Computed values

Formula	Space group	System	Method	Remark	Result	lab value
NiRhZn3	Cmcm	-	r2SCAN	-	electrons per atom (filled shells, Ni 3d) 9.1; band centre from the Fermi level (filled shells, Ni 3d) -1.67 eV; electrons per atom (filled shells, Rh 4d) 8.8; band centre from the Fermi level (filled shells, Rh 4d) -2.57 eV; electrons per atom (filled shells, Zn 3d) 10; band centre from the Fermi level (filled shells, Zn 3d) -7.50 eV	-
GeO2	Ima2	-	r2SCAN	-	lowest optical phonon at the zone centre (negative if imaginary) 79.03 cm⁻¹; mean electronic relative permittivity 2.303; long-wavelength refractive index (mean over directions) 1.518	GeO2 (P42/mnm): electronic permittivity = 4.4 (along c); GeO2 (quartz, P3121): refractive index = 1.735
monoclinic C$_{12}$H$_{14}$N$_{2}$O	P2$_{1}$, No. 4	-	r2SCAN+rVV10	-	mean Bader charge (C) 0.21 e; mean Bader charge (H) 0.10 e; mean Bader charge (O) -1.21 e; mean Bader charge (N) -1.32 e	-
orthorhombic Y$_{4}$PTe$_{3}$	Cmmm, No. 65	-	r2SCAN+rVV10	-	unscreened plasma energy of free electrons 3.02 eV; least unscreened plasma energy over polarisations 2.48 eV; lowest plasmon 16.18 eV; sunlight absorbed by an opaque piece 59 %; daylight through a 10 nm film 61 %; width of hyperbolic range 0.00 eV	-
orthorhombic Li$_{2}$LaSbSe$_{4}$	Imma, No. 74	-	r2SCAN+rVV10	-	electrons per atom (filled shells, La 5d) 1.8; electrons per atom (filled shells, La 4f) 0.2; band centre from the valence band top (filled shells, La 4f) -1.53 eV; electrons per atom (filled shells, Sb 5s) 2.0; band centre from the valence band top (filled shells, Sb 5s) -8.13 eV; electrons per atom (filled shells, Sb 5p) 2.3	-
tetragonal Mg$_{3}$ZnO$_{4}$	P4/mmm, No. 123	-	HSE06	-	calculated band gap 4.50 eV	-
orthorhombic Sr$_{2}$LaO$_{3}$	Immm, No. 71	-	phonons alone in r2SCAN, at 300 K	-	mean free path of electrons at 300 K in r2SCAN, with any correction for spin-orbit coupling 6.1 nm; phonon-limited resistivity at 300 K 31.64 μΩ cm	-
Ga$_{2}$AsP (112) [zincblende (110)] on InGaP$_{2}$ (112) [zincblende (110)], fit 2	-	-	r2SCAN+rVV10	-	work of separation 1.86 J/m²; shortest distance across 2.35 Å; interface dipole 0.07 eV	-
Na2UMoO6	P21/c, No. 14	-	r2SCAN+U	-	volume 12.7 Å³ per atom	-
NbS	P-6m2	dilute Se solute	r2SCAN	it replaces S; with a chemical potential of -2.21 eV for the replaced atom	heat of solution from its element -1.27 eV	-
NiRuRhIr	R3m	-	r2SCAN	-	largest spin moment within a sphere 0.68 μB	-
trigonal U$_{2}$NpO$_{6}$	P-3m1, No. 164	-	r2SCAN+U	-	other spins edge below the valence band top 2.64 eV; other spins edge above the conduction band bottom 0.91 eV	-
thortveitite-type Mg$_{2}$P$_{2}$O$_{7}$	-	native oxygen interstitial (O$_{\mathrm{i}}$)	r2SCAN with HSE06 band edges	-	zero phonon line (electron capture at charge -1) 4.51 eV; relaxation energy (electron capture at charge -1) 2.16 eV; mean phonon energy (electron capture at charge -1) 80 meV; lower bound on the Huang Rhys factor (electron capture at charge -1) 26.9; classical barrier to nonradiative capture (electron capture at charge -1) 0.64 eV; emission peak if radiative (electron capture at charge -1) 2.35 eV	-
orthorhombic SnPb$_{2}$TeO$_{4}$Br$_{2}$	Amm2, No. 38	(100) biaxial strain, ε$_{∥}$ = +2.4%, ε$_{⊥}$ = 0	HSE06	-	mean electron effective mass 0.34 electron masses	-
tetragonal Mg$_{5}$IrAg	P4/mmm, No. 123	-	r2SCAN	-	resistivity times mean free path along worst axis 15.8 ×10⁻¹⁶ Ω m²	-
InGaBAlP4	Pm	-1.2% uniaxial strain along [001]	PBEsol	-	energy relative to the unstrained cell 1.246 meV/atom; uniaxial stress, positive in tension -1.738 GPa	-
monoclinic Ca$_{2}$Ir$_{2}$Si$_{2}$C	C2/m, No. 12	193Ir Mössbauer spectroscopy	r2SCAN	-	isomer shift against Ir metal (Ir) 0.86 mm/s	-
CdTe	P63/m	-	r2SCAN+rVV10	-	bulk modulus 30 GPa	CdTe (F-43m): bulk modulus = 43.7 GPa
rhombohedral Bi$_{6}$VO$_{12}$	R-3, No. 148	-	r2SCAN	-	interband ε2 (3 eV) 1.8; interband ε2 (5 eV) 6.5	-
tetragonal BaMg$_{6}$Sn$_{2}$	P4/mmm, No. 123	-	r2SCAN	-	calculated band gap 0.00 eV	-
orthorhombic Ca$_{2}$SnO$_{4}$	Imma, No. 74	native oxygen interstitial (O$_{\mathrm{i}}$)	r2SCAN with HSE06 band edges	further charges may be stable	transition level above valence band (0/-2) 2.78 eV; transition level below conduction band (0/-2) 0.96 eV	-
Rb2Sb2STeSe2	P1, No. 1	-	PBEsol	-	volume 36.3 Å³ per atom	-
Pd$_{2}$B (010) on zinc germanium arsenide (110)	-	-	r2SCAN+rVV10	this method failed a lab check: work of separation	work of separation 1.70 J/m²	-
monolayer WS2 on Ru(10-11)	-	-	r2SCAN+rVV10 with HSE06 band edges	this method failed a lab check: a barrier's change between two contacts, against spectra	electron barrier 0.855 eV; hole barrier 1.212 eV	-
rhombohedral BiAlO$_{3}$	-	native oxygen interstitial (O$_{\mathrm{i}}$)	r2SCAN with HSE06 band edges	further charges may be stable	transition level above valence band (0/-2) 2.79 eV; transition level below conduction band (0/-2) 1.34 eV	-
Hf2IrAl3	R-3m	-	r2SCAN	metallic, and in good metals electrons carry most of the heat	electronic thermal conductivity by Wiedemann Franz at 300 K 30 W/(m K); bulk over shear modulus 1.54; longitudinal sound speed 5.40 km/s; transverse sound speed 3.19 km/s; mean sound speed 3.53 km/s; Debye temperature 412 K; minimum lattice thermal conductivity 1.0 W/(m K)	-
rhombohedral CuGaC$_{4}$P$_{3}$N	R3m, No. 160	-	DD-r2SCANH	-	calculated band gap 5.29 eV	-
orthorhombic Ba$_{6}$Zn$_{2}$GaIn$_{3}$	Immm, No. 71	-	PET-OMat-S (machine-learned potential)	without LO-TO splitting	highest zone-center phonon frequency 88 cm⁻¹	-
TaAu5	P4/mmm	-	PBEsol	-	lowest optical phonon at the zone centre (negative if imaginary) 42.91 cm⁻¹; electrons' mean free path at 300 K 10.92 nm	-
hexagonal Ba$_{3}$Cr$_{2}$WO$_{9}$(10-12) surface	P6$_{3}$/mmc, No. 194	terminated by half a layer of Ba over BaO$_{2}$, from the bulk band edges	HSE06	-	surface ionization energy 4.21 eV	-
monoclinic MgCdHg$_{4}$S$_{6}$	Cm, No. 8	under uniaxial strain of -0.8% in the [100] direction	PBEsol	-	calculated smallest direct gap 0.335 eV	-
cubic V$_{3}$Zn$_{2}$N	P4$_{1}$32, No. 213	-	HSE06 + spin-orbit coupling	-	undoped carriers of each sign (300 K) 3.9e+20 per cm³; undoped carriers of each sign (600 K) 6e+20 per cm³; undoped carriers of each sign (900 K) 8.7e+20 per cm³	-